DFT results

compound; symmetry; system; lab value; functional; result
Ge₂CdS₂Te; P3m1, #156; -; -; PET-OMAD-S (machine-learned potential); lowest optical phonon at the zone centre (negative if imaginary) 36.08 cm⁻¹
TiPd₂ intermetallic; I4/mmm, #139; +3% uniaxial strain along [100], other dimensions held; -; DFT-PBEsol; lowest optical phonon at the zone centre (negative if imaginary) 129.8 cm⁻¹
MgHg₅Se₄Te₂; P3m1, #156; -1% biaxial strain in the (0001) plane; -; PET-MAD-S 1.6 (machine-learned potential); lowest optical phonon at the zone centre (negative if imaginary) 15.74 cm⁻¹
Se; C2/m, #12; at 3 GPa; -; r2SCAN+D3(BJ); lowest optical phonon at the zone centre (negative if imaginary) 28.49 cm⁻¹
niobium iridium silicide (NbIrSi); F4̄3m, #216; on the lattice of NbIrGe; -; DFT-PBEsol; lowest optical phonon at the zone centre (negative if imaginary) 220.9 cm⁻¹
ReAlSn intermetallic; P4/nmm, #129; -; -; DFT-r2SCAN; lowest optical phonon at the zone centre (negative if imaginary) 104.7 cm⁻¹
Cd₃HgS₂Se₂; R3m, #160; +2.25% shear strain between [0001] and [11-20]; -; DFT-PBEsol; lowest optical phonon at the zone centre (negative if imaginary) 21.04 cm⁻¹
AlAsS₄; I4̄, #82; -; -; DFT-r2SCAN; "lowest optical phonon at the zone centre (negative if imaginary) 98.90 cm⁻¹; mean electronic relative permittivity 5.027; long-wavelength refractive index (mean over directions) 2.242; birefringence (extraordinary less ordinary index) 0.049"
La₃Zn₂Al intermetallic; P4/mmm, #123; -; -; SevenNet-l3i5 (machine-learned potential); lowest optical phonon at the zone centre (negative if imaginary) 55.35 cm⁻¹
LuAgSSe; R-3m; -; -; DFT-PBEsol; "lowest optical phonon at the zone centre (negative if imaginary) 50.35 cm⁻¹; mean electronic relative permittivity 9.224; long-wavelength refractive index (mean over directions) 3.037"
Ca2AuAs; Fm-3m; -; -; DFT-PBEsol; lowest optical phonon at the zone centre (negative if imaginary) 63.74 cm⁻¹
Ge5S2Se3; I4/mmm; -; -; DFT-PBEsol; lowest optical phonon at the zone centre (negative if imaginary) -99.46 cm⁻¹
titanium gallium carbide (Ti₆Ga₂C); P4/mmm, #123; -; -; DFT-PBEsol; lowest optical phonon at the zone centre (negative if imaginary) 139.1 cm⁻¹
HgPbS2; P-4m2; at 2 GPa; -; DFT (LDA); lowest optical phonon at the zone centre (negative if imaginary) -27.27 cm⁻¹
lithium niobium oxide (Li₃NbO₄); I4/mmm, #139; at 1.5 GPa; -; DFT-PBEsol; lowest optical phonon at the zone centre (negative if imaginary) -101.7 cm⁻¹
CaAl2La; Fm-3m; -; -; DFT (LDA); lowest optical phonon at the zone centre (negative if imaginary) 164.2 cm⁻¹
magnesium zinc selenide (MgZn₃Se₄); Pm, #6; -; -; MACE-MPA-0 (machine-learned potential); lowest optical phonon at the zone centre (negative if imaginary) 49.55 cm⁻¹
Ba₂O₅I; C2, #5; on the lattice of Sr2O5I; -; DFT-r2SCAN; lowest optical phonon at the zone centre (negative if imaginary) 16.78 cm⁻¹
K₂ZnSnSeTe₃; Cm, #8; -; -; DFT-r2SCAN; lowest optical phonon at the zone centre (negative if imaginary) 48.68 cm⁻¹
barium palladium oxide (BaPdO₃); R3̄, #148; -; -; PET-OMat-S (machine-learned potential); lowest optical phonon at the zone centre (negative if imaginary) 98.88 cm⁻¹
Cu₂ZnGeTe₄; I4̄2m, #121; -; thermal conductivity = 3.8 W/(m K) (295 K, less the electrons' part, room-temperature lattice conductivity); DFT-PBEsol; "lowest optical phonon at the zone centre (negative if imaginary) 51.39 cm⁻¹; mean lattice thermal conductivity at 300 K 10.49 W/(m K); lattice thermal conductivity across the c axis at 300 K 10.93 W/(m K); lattice thermal conductivity along the c axis at 300 K 9.592 W/(m K); mean lattice thermal conductivity at 300 K with a single isotope of each element 10.78 W/(m K)"
InVO₄-III; -; +0.75% shear strain between [010] and [001]; -; DFT-HSE06; lowest optical phonon at the zone centre (negative if imaginary) 109.6 cm⁻¹
MoRu4Co; R3; +1.6% biaxial strain in the (0001) plane, other dimensions held; -; PET-OMat-S (machine-learned potential); lowest optical phonon at the zone centre (negative if imaginary) 138.3 cm⁻¹
Al₅P₃As₂; R3m, #160; -1.2% biaxial strain in the (0001) plane; -; DFT-r2SCAN; "lowest optical phonon at the zone centre (negative if imaginary) 59.84 cm⁻¹; mean lattice thermal conductivity at 300 K 56.03 W/(m K); lattice thermal conductivity across the c axis at 300 K 66.74 W/(m K); lattice thermal conductivity along the c axis at 300 K 34.63 W/(m K); mean lattice thermal conductivity at 300 K with a single isotope of each element 56.03 W/(m K)"
NiPtAl₂ intermetallic; P4/mmm, #123; on the lattice of RuPtAl2; -; MACE-MPA-0 (machine-learned potential); lowest optical phonon at the zone centre (negative if imaginary) 81.42 cm⁻¹
TiNbSiC; P6₃mc, #186; -; -; PET-MAD-S 1.6 (machine-learned potential); lowest optical phonon at the zone centre (negative if imaginary) 103.8 cm⁻¹
tungsten arsenide (WAs₂); C2/m, #12; +1% biaxial strain in the (001) plane, other dimensions held; -; DFT-PBEsol; lowest optical phonon at the zone centre (negative if imaginary) 114.7 cm⁻¹
CdZn3Se4; P-4m2; -; -; DFT-PBEsol; lowest optical phonon at the zone centre (negative if imaginary) 43.81 cm⁻¹
palladium platinum boride (PdPtB₂); I4̄m2, #119; at 4.5 GPa; -; PET-MAD-S 1.6 (machine-learned potential); lowest optical phonon at the zone centre (negative if imaginary) 125.1 cm⁻¹
yttrium aluminum silicide (Y₂AlSi₂); Immm, #71; +0.5% biaxial strain in the (001) plane; -; DFT-r2SCAN; lowest optical phonon at the zone centre (negative if imaginary) 140.9 cm⁻¹
CdAl₄P₄Te; R3m, #160; -1% uniaxial strain along [11-20]; -; DFT-PBEsol; lowest optical phonon at the zone centre (negative if imaginary) 26.58 cm⁻¹
molybdenum nickel germanide (MoNiGe); P6̄m2, #187; -; -; DFT-HSE06; lowest optical phonon at the zone centre (negative if imaginary) 77.03 cm⁻¹